Calculated properties

- TiCu3 (Pmmn), -0.5% uniaxial strain along [100]: EAM (force field) atomic volume 13.2 Å3/atom
- orthorhombic SiSe2 (Ibam): r²SCAN+D3(BJ) atomic volume 28.0 Å3/atom [measured: volume = 28.28 Å³/atom (diffraction)]